Calculated properties

formula, symmetry, case, theory, result, measured
LiMg2Pt, Fm-3m, +1% biaxial strain in the (001) plane, revPBE, lowest optical phonon at the zone centre (negative if imaginary) 146.1 cm⁻¹, -
trigonal AlInScN₃, "P3m1, No. 156", +2% uniaxial strain along [0001], PBEsol, lowest optical phonon at the zone centre (negative if imaginary) 122.3 cm⁻¹, -
NbMo2Pt, P42/mmc, -, PBEsol, lowest optical phonon at the zone centre (negative if imaginary) 61.84 cm⁻¹, -
rhombohedral barium titanium oxide, "R3m, No. 160", +3% uniaxial strain along [0001], PBEsol, lowest optical phonon at the zone centre (negative if imaginary) 146.5 cm⁻¹; mean lattice thermal conductivity at 300 K 5.904 W/(m K); lattice thermal conductivity across the c axis at 300 K 6.394 W/(m K); mean lattice thermal conductivity at 300 K with a single isotope of each element 5.925 W/(m K), "unstrained BaTiO3 (P4mm): thermal conductivity = 3 W/(m K) (ceramic), thermal conductivity = 5.5 W/(m K) (in the basal plane, 300 K, steady state)"
rock-salt sodium fluoride, "Fm3̄m, No. 225", +1% uniaxial strain along [111], PBEsol, lowest optical phonon at the zone centre (negative if imaginary) 239.3 cm⁻¹, -
tetragonal TiSiN, "I4̄m2, No. 119", -, PBEsol, lowest optical phonon at the zone centre (negative if imaginary) -342.6 cm⁻¹, -
NbMoGe4, P4/mmm, -, PBEsol, lowest optical phonon at the zone centre (negative if imaginary) 127.1 cm⁻¹; resistivity from phonons at 300 K (in the basal plane) 16.98 μΩ cm; resistivity from phonons at 300 K (along c) 53.26 μΩ cm; electron-phonon coupling constant λ 0.212; electrons' mean free path at 300 K 10.30 nm, -
rhombohedral TaScC₂, "R3̄m, No. 166", "+1.6% biaxial strain in the (0001) plane, other dimensions held", PET-OMAD-S (machine-learned potential), lowest optical phonon at the zone centre (negative if imaginary) 178.1 cm⁻¹, -
trigonal Al₂MoZr₃N₂, "P3m1, No. 156", -, MACE-MPA-0 (machine-learned potential), lowest optical phonon at the zone centre (negative if imaginary) 63.89 cm⁻¹, -
hcp lutetium, -, -, r2SCAN, lowest optical phonon at the zone centre (negative if imaginary) 68.81 cm⁻¹; resistivity from phonons at 300 K (in the basal plane) 72.81 μΩ cm; resistivity from phonons at 300 K (along c) 31.73 μΩ cm; electron-phonon coupling constant λ 0.655; electrons' mean free path at 300 K 2.301 nm, "resistivity = 76.6 μΩ cm (in the basal plane, 295 K, handbook value), resistivity = 34 μΩ cm (single crystal, along c, 298 K), electron–phonon coupling constant = 0.31"
rhombohedral cadmium germanium nitride (CdGeN₂), "R3̄m, No. 166", -, PET-MAD-S 1.6+D3(BJ) (machine-learned potential), lowest optical phonon at the zone centre (negative if imaginary) 109.9 cm⁻¹, -
Os, P63/mmc, -, r2SCAN, lowest optical phonon at the zone centre (negative if imaginary) 168.4 cm⁻¹; resistivity from phonons at 300 K (in the basal plane) 8.580 μΩ cm; resistivity from phonons at 300 K (along c) 5.677 μΩ cm; electron-phonon coupling constant λ 0.437; electrons' mean free path at 300 K 8.285 nm, "resistivity = 8.1 μΩ cm (polycrystal, 273 K, handbook value), resistivity = 9.5 μΩ cm (hexagonal, 298 K), electron–phonon coupling constant = 0.382 (by McMillan's formula, from measured Tc and Debye temperature, Coulomb pseudopotential 0.122, McMillan equation)"
tetragonal NbAlPb₂O₆, "P4/mmm, No. 123", "+2% biaxial strain in the (001) plane, other dimensions held", PBE, lowest optical phonon at the zone centre (negative if imaginary) -188.0 cm⁻¹, -
cubic Al₂CuCo, "Fm3̄m, No. 225", -, PBEsol, lowest optical phonon at the zone centre (negative if imaginary) 158.5 cm⁻¹; electron-phonon coupling constant λ 0.344; electrons' mean free path at 300 K 10.56 nm, -
rhombohedral ZnCS₃, "R3̄c, No. 167", -, MACE-MPA-0+D3(BJ) (machine-learned potential), lowest optical phonon at the zone centre (negative if imaginary) -31.05 cm⁻¹, -
antifluorite magnesium silicide, -, +1.2% uniaxial strain along [111], PBEsol, lowest optical phonon at the zone centre (negative if imaginary) 253.7 cm⁻¹, -
trigonal Ti₂CuAg, "P3m1, No. 156", -, SevenNet-0 (machine-learned potential), lowest optical phonon at the zone centre (negative if imaginary) 66.91 cm⁻¹, -
LaZn, Pm-3m, -1.5% biaxial strain in the (110) plane, PET-OMat-S (machine-learned potential), lowest optical phonon at the zone centre (negative if imaginary) 109.5 cm⁻¹, -
tetragonal SiAl₇, "P4/mmm, No. 123", -, BLYP, lowest optical phonon at the zone centre (negative if imaginary) -64.89 cm⁻¹, -
LiO3Br, R3m, -, SevenNet-0 (machine-learned potential), lowest optical phonon at the zone centre (negative if imaginary) -53.11 cm⁻¹, -
cassiterite (stannic oxide), -, +4.5% biaxial strain in the (001) plane, PBEsol, lowest optical phonon at the zone centre (negative if imaginary) 135.8 cm⁻¹; mean lattice thermal conductivity at 300 K 26.86 W/(m K); lattice thermal conductivity across the c axis at 300 K 17.48 W/(m K); lattice thermal conductivity along the c axis at 300 K 45.63 W/(m K); mean lattice thermal conductivity at 300 K with a single isotope of each element 28.11 W/(m K), "unstrained SnO2 (P42/mnm): thermal conductivity = 0.302 W/(cm K), or 30.2 W/(m K) (ceramic, 310.5 K, 98 wt% SnO2, bulk density 6.56 g/cm3), thermal conductivity = 98 W/(m K) (along c, 300 K); unstrained SnO2 (rutile, P42/mnm): thermal conductivity = 55 W/(m K) (in the basal plane)"
tetragonal Nb₂CN, "P4/mmm, No. 123", -, PET-OMat-S (machine-learned potential), lowest optical phonon at the zone centre (negative if imaginary) -94.96 cm⁻¹, -
SrMnOsO4, I4mm, -, MACE-MPA-0 (machine-learned potential), lowest optical phonon at the zone centre (negative if imaginary) -174.4 cm⁻¹, -
HfNbC2, P-3m1, -, r2SCAN, lowest optical phonon at the zone centre (negative if imaginary) 48.65 cm⁻¹, -
zinc(II) oxide (ZnO), -, "+2.25% uniaxial strain along [0001], other dimensions held", WC, lowest optical phonon at the zone centre (negative if imaginary) 85.01 cm⁻¹, -
tetragonal NbTaTi₂C₄, "P4/mmm, No. 123", -, r2SCAN, lowest optical phonon at the zone centre (negative if imaginary) 135.7 cm⁻¹, -
hcp titanium, -, at 10 GPa, LDA, lowest optical phonon at the zone centre (negative if imaginary) 94.31 cm⁻¹, -
trigonal CuAgIrRu, "P3m1, No. 156", -, r2SCAN, lowest optical phonon at the zone centre (negative if imaginary) 54.76 cm⁻¹, -
rhombohedral ordered In₀.₅Ga₀.₅N, "R3m, No. 160", +1.2% uniaxial strain along [0001], PBEsol, lowest optical phonon at the zone centre (negative if imaginary) 103.2 cm⁻¹; mean lattice thermal conductivity at 300 K 69.76 W/(m K); lattice thermal conductivity across the c axis at 300 K 75.14 W/(m K); lattice thermal conductivity along the c axis at 300 K 59.00 W/(m K); mean lattice thermal conductivity at 300 K with a single isotope of each element 73.66 W/(m K), -
hexagonal titanium diboride, -, -1.2% uniaxial strain along [1-100], PBEsol, lowest optical phonon at the zone centre (negative if imaginary) 523.0 cm⁻¹; electron-phonon coupling constant λ 0.109; electrons' mean free path at 300 K 41.96 nm, -
Cu3Au-type Pt₃Sc, -, +3% uniaxial strain along [001], PBEsol, lowest optical phonon at the zone centre (negative if imaginary) 115.7 cm⁻¹; resistivity from phonons at 300 K (in the basal plane) 16.16 μΩ cm; resistivity from phonons at 300 K (along c) 16.65 μΩ cm; electron-phonon coupling constant λ 0.310; electrons' mean free path at 300 K 8.510 nm, -
TaWC, P3m1, on the lattice of TaNbC, PBEsol, lowest optical phonon at the zone centre (negative if imaginary) 129.1 cm⁻¹; resistivity from phonons at 300 K (in the basal plane) 14.13 μΩ cm; resistivity from phonons at 300 K (along c) 11.91 μΩ cm; electron-phonon coupling constant λ 0.368; electrons' mean free path at 300 K 8.735 nm, -